Simulation summary

r2SCAN run on ZrB8 (C2/m) finished: density ρ = 3.97 g/cm3, energy relative to competing phases = 106 meV/atom, E_coh = 6.38 eV atom⁻¹, DOS(EF) = 0.12 per eV per atom
r2SCAN run on beta-Nb2C, at 300 K (remark: metallic, and in good metals electrons carry most of the heat; the lattice part leaves out scattering by electrons, so may be too high) finished: electronic contribution to the thermal conductivity at 300 K (Wiedemann–Franz law) = 20 W/m-K, lattice heat conductivity = 46 W/m-K, κ_lat without phonon-isotope scattering = 46 W/m-K, κph with boundary scattering for 100 nm grains = 22 W/m-K, phononic thermal diffusivity = 20 mm²/s, isochoric heat capacity per unit volume = 2.33 MJ/(m³ K), heat-capacity-weighted anharmonic linewidth (% of frequency) = 0.10; vs measured: Nb2C (hcp, P63/mmc): thermal conductivity 17 W/(m K) (296 K)
r2SCAN run on ScRh4CuIn2 (P4/mmm, #123) finished: bulk modulus B0 = 175 GPa
PBEsol run on Mo3Pd (Pm-3n) (remark: without LO-TO splitting) finished: highest phonon wavenumber at q = 0 (without LO–TO splitting) = 254 cm^-1
r²SCAN+rVV10 run on a-As–Te–Se–S (13 at.% As, 15 at.% Te, 41 at.% Se and 31 at.% S) (remark: a learned potential made the glass) finished: static permittivity εs = 14.2
r2SCAN run on Sc3CuC4 (Immm, #71) finished: R(450 nm) = 34 %, R(550 nm) = 40 %, R(633 nm) = 46 %, R(650 nm) = 46 %
PET-OMat-S (machine-learned potential) run on ordered HgAs0.25P1.75 (P1, #1) finished: cell volume per atom = 24.4 Å^3/atom
PET-OMat-S (machine-learned potential) run on CrCu4In (F-43m, #216) finished: longitudinal wave velocity of the polycrystalline aggregate = 4.506 km/s, polycrystalline transverse sound velocity = 2.402 km/s, Debye temperature from elastic constants = 331.2 K
r²SCAN+U run on CrPaO4 (Pbcn) finished: mean atomic spin moment of chromium including its induced spin density = 3 μB
r2SCAN run on BaTi4S8 (R-3m, #166) finished: net magnetization = 0.04 μB per atom
r2SCAN run on Zr2ON2 (P1) finished: calculated direct gap Eg^dir = 2.29 eV
r²SCAN+rVV10 run on KSrBr3 (R-3, #148) finished: cell volume per atom = 38.2 Å^3/atom
r²SCAN+D4 run on CeRhIn5 (P4/mmm, #123) finished: G_iso = 45.7 GPa, polycrystalline Young's modulus E = 114 GPa, aggregate Poisson's ratio = 0.252, elastic stiffness constant C11 = 143 GPa, elastic stiffness constant C12 = 37.8 GPa, elastic stiffness constant C13 = 48.5 GPa; vs measured: C11 146.7 GPa (tetragonal HoCoGa5 type, single crystal, 300 K, resonant ultrasound spectroscopy), C12 45.8 GPa (tetragonal HoCoGa5 type, single crystal, 300 K, resonant ultrasound spectroscopy), C13 54 GPa (tetragonal HoCoGa5 type, single crystal, 300 K, resonant ultrasound spectroscopy)
r2SCAN run on TaNb2Ru5B2 (P4/mbm, #127) finished: Ta-5d N(EF) per eV per Ta atom = 0.073, Nb-4d N(EF) per eV per Nb atom = 0.43, Ru-4d N(EF) per eV per Ru atom = 0.16, B-2p N(EF) per eV per B atom = 0.038
r2SCAN run on MnGa2SeS3 (P1), at 300 K finished: a-axis lattice thermal conductivity = 7.8 W/m-K, κL along b = 8.0 W/m-K, lattice thermal conductivity along [001] = 10 W/m-K
r2SCAN run on SrCoSn3 (I4mm, #107) finished: absorptive part of the interband relative permittivity at 0.5 eV = 37, absorptive part of the interband relative permittivity at 0.75 eV = 31, absorptive part of the interband relative permittivity at 1 eV = 51, absorptive part of the interband relative permittivity at 1.25 eV = 29, absorptive part of the interband relative permittivity at 1.5 eV = 29, absorptive part of the interband relative permittivity at 2 eV = 21